Calculations on OsGe (space group P213) with HSE06 yield a calculated VBM–CBM gap of 0.94 eV. Calculations on SnGe5S2Te4 (space group Cm) (+2% uniaxial strain along [100], other dimensions held) with TASK yield a calculated VBM–CBM gap of 0.78 eV. With PBEsol, we obtain for La2Y2PtCu3 (space group Pmm2) (Pmm2-type order, 25% pairs of dissimilar atoms) a calculated VBM–CBM gap of 0.00 eV. Calculations on La2NiHfS5 (space group Cmc21) with HSE06 yield a calculated VBM–CBM gap of 0.43 eV. With GW (G0W0 from r2SCAN), we obtain for Ba4Sn3O10 (space group I4/mmm) a calculated VBM–CBM gap of 3.53 eV. Calculations on Mg4ZnO5 (space group Immm) (under an applied pressure of 8 GPa) with HSE06 yield a calculated VBM–CBM gap of 5.50 eV. Calculations on Pb2Cr3As2O2 (space group I-4m2) (-3% biaxial strain in the (001) plane, other dimensions held) with HSE06 yield a calculated VBM–CBM gap of 0.00 eV. Calculations on SrAg2SiSe2S2 (space group C2) with r²SCAN yield a calculated VBM–CBM gap of 0.83 eV. With HSE06, we obtain for NpTa3O10 (space group Fddd) a calculated VBM–CBM gap of 4.05 eV. Calculations on BaMgRh2N2 (space group P4/mmm) (cell parameters taken from CaMgRh2N2) with WC yield a calculated VBM–CBM gap of 0.00 eV. Calculations on IrSi2 (space group C2/m) with r²SCAN yield a calculated VBM–CBM gap of 0.00 eV. With HSE06, we obtain for monoclinic potassium chlorate(V) (space group P21/m) a calculated VBM–CBM gap of 7.35 eV. In the lab, it shows a band gap of 8.0 eV (reflection and photoemission yield spectra). Calculations on SrSnTi2O6 (space group R3) with DD-r2SCANH yield a calculated VBM–CBM gap of 3.62 eV. With BEEF-vdW, we obtain for SrTa2O6 (space group C2/m) (+1.5% biaxial strain in the (100) plane) a calculated VBM–CBM gap of 4.13 eV. Experiment gives unstrained SrTa2O6 (Pnma) a band gap of 4.4 eV (powder, diffuse-reflection absorption spectroscopy). Calculations on InB3N4 (space group Cm) with GW (G0W0 from r2SCAN) yield a calculated VBM–CBM gap of 1.72 eV. With r²SCAN, we obtain for Hf3MnRu4 (space group P4/mmm) a calculated VBM–CBM gap of 0.00 eV. With PBEsol with its own U and V, we obtain for Cs2Ag2TiS4 (space group P42/mcm) (lattice parameters and atomic positions from r2SCAN+rVV10) a calculated VBM–CBM gap of 1.68 eV. In the lab, it shows a band gap of 2.44 eV (optical absorption). Calculations on Cs2Pt3PaO12 (space group R-3m) with HSE06 yield a calculated VBM–CBM gap of 0.00 eV. Calculations on La2Pt4CuSb3 (space group P-4m2) with r²SCAN yield a calculated VBM–CBM gap of 0.00 eV. With HSE06, we obtain for BaMgBe2(BO3)2F2 (space group P-3c1) a calculated VBM–CBM gap of 8.24 eV. With HSE06, we obtain for RbK2TiBr6 (space group P1) a calculated VBM–CBM gap of 2.72 eV. With r²SCAN, we obtain for MoMnAs (space group P4/nmm) (+3% uniaxial strain along [100], other dimensions held) a calculated VBM–CBM gap of 0.00 eV. Calculations on LaY2ScTe4 (space group P2/m) with r2SCAN+rVV10 yield a calculated VBM–CBM gap of 0.00 eV. With r²SCAN, we obtain for Y2ZnAl2 (space group P4/mbm) a calculated VBM–CBM gap of 0.00 eV.